Calculations on the (111) cubic Au₂ZrAl surface (space group Fm3̄m) (terminated by half a plane of Au over Zr) with DFT (r2SCAN) yield a work function φ of 4.12 eV. With DFT (r2SCAN), we obtain for orthorhombic NiRuGe₂ (space group Pmc2₁) a mean net atomic charge of Ni from Bader analysis of -0.13 e, a mean net atomic charge of Ru from Bader analysis of -0.29 e and a mean net atomic charge of Ge from Bader analysis of 0.21 e. Calculations on cubic TiFeRuAl (space group F4̄3m) with DFT (r2SCAN) yield a shear modulus μ of 107 GPa, a tensile modulus of 268 GPa, a Poisson ratio of 0.25, a density of 7.20 g/cm3, a bulk modulus B of 181 GPa and a universal anisotropy of 0.00. Calculations on trigonal CaGaIrO₆ (space group P3̄1c) (600 K) with DFT (r2SCAN) yield a 100 × F_cubic/F_harmonic at classical thermal displacements of 24, a percentage share of four-phonon interactions in the scattering of heat-conducting phonons of 9 and a percentage of κ_lat carried by phonon coherences of 21. As measured, unstrained FeCo2Ga (Fm-3m) has a volume of 11.80 Å³/atom (diffraction). With SCAN+rVV10, we obtain for cubic FeCo₂Ga (space group Fm3̄m) (uniaxial strain ∥ [111]: -1.5%) a cell volume per atom of 11.1 Å3/atom. With DFT (r2SCAN), we obtain for orthorhombic Ba₃Cu₂F₁₂ (space group Pnnm) a mean net atomic charge of Ba from Bader analysis of 1.75 e, a mean net atomic charge of Cu from Bader analysis of 1.75 e and a mean net atomic charge of F from Bader analysis of -0.73 e. Calculations on monoclinic Y₂Zr₃Ni₄ (space group P2₁/c) with DFT (r2SCAN) yield a minimum Zr–Ni interatomic distance of 2.56 Å, a shortest Ni–Ni distance of 2.57 Å and a minimum Y–Ni interatomic distance of 2.81 Å. Calculations on tetragonal ordered Mg₂.₅Cd₀.₅Y₄Ag (space group I4/mmm) with SG4 yield a DOS within ~0.4 eV of EF of 0.991 states/eV per atom.